First-principles data

Compound & Space group & Theory & Remark & Bulk/shear modulus ratio & Longitudinal sound velocity [km/s] & Speed of sound (transverse waves) [km/s] & Debye-averaged speed of sound [km/s] & ΘD [K] & Minimum lattice thermal conductivity κ_min [W m⁻¹ K⁻¹] & expt. \\
\hline
Ba3CuSb2O9 & Cmc2_1 & r²SCAN & - & 1.93 & 5.47 & 3.03 & 3.37 & 416 & 1.1 & - \\
Ba2Pd4InGe & P-3m1 & r²SCAN & metallic, and in good metals electrons carry most of the heat & 2.81 & 3.42 & 1.68 & 1.89 & 192 & 0.44 & - \\
Rb2PbO3 & Cmc2_1 & r²SCAN & - & 2.48 & 3.40 & 1.74 & 1.95 & 213 & 0.51 & - \\
La2RuIr3Si4 & P-4m2 & r²SCAN & metallic, and in good metals electrons carry most of the heat & 1.45 & 5.36 & 3.21 & 3.55 & 406 & 0.97 & - \\
TcAl12 & Im-3 & r²SCAN & metallic, and in good metals electrons carry most of the heat & 1.25 & 7.97 & 4.96 & 5.46 & 644 & 1.6 & - \\
Al2Si2O5(OH)4 & Cc & r2SCAN+rVV10 & - & 2.16 & 5.85 & 3.13 & 3.50 & 492 & 1.5 & Al2Si2O5(OH)4 (P1): Debye temperature 500 K (powder, calorimetric, adiabatic calorimetry); Al2Si2O5(OH)4 (kaolinite, P1): longitudinal speed of sound 5.51 km/s, transverse speed of sound 2.84 km/s \\
Ca2MgGe2 & P4/mbm & r²SCAN & metallic, and in good metals electrons carry most of the heat & 1.34 & 5.40 & 3.30 & 3.65 & 376 & 0.80 & - \\
CaCu2Al9 & I41/amd & r²SCAN & metallic, and in good metals electrons carry most of the heat & 2.77 & 6.08 & 3.00 & 3.37 & 392 & 1.0 & - \\
C4H16Fe3N4Se4 & C2/c & r2SCAN+rVV10 & - & 1.85 & 3.56 & 2.00 & 2.22 & 301 & 0.87 & - \\
BiIn2IrO8 & Cmmm & r²SCAN & - & 2.37 & 5.71 & 2.96 & 3.32 & 424 & 1.2 & - \\
Rh4ZnAl5 & P4/mmm & r²SCAN & metallic, and in good metals electrons carry most of the heat & 2.08 & 6.22 & 3.37 & 3.76 & 470 & 1.3 & - \\
MgFe2Rh4Al & P4/mmm & r²SCAN & metallic, and in good metals electrons carry most of the heat & 1.80 & 6.22 & 3.51 & 3.91 & 488 & 1.3 & - \\